Compound, Space group, Case, Method, Result, expt.
B2 ThTe, -, -, r2SCAN+rVV10, net magnetization 0.0 Bohr magnetons per atom, -
AlIn3P2AsSb, "P1, triclinic", "ε_[010] = -1%, uniaxial", HSE06, lowest zone-centre optic mode frequency (negative when imaginary) 62.13 cm^-1, -
C2H5Cl, P21/c, at 3 GPa, SevenNet-0+D3(BJ) (machine-learned potential), V/N 8 Å3/atom, "C2H5Cl (P21/c) at ambient pressure: volume 11.05 Å³/atom (120 K, diffraction)"
La2MgSb4, "P-4m2, tetragonal", -, r2SCAN+rVV10, interband contribution to ε2 at 3 eV 15; interband contribution to ε2 at 5 eV 8.4, -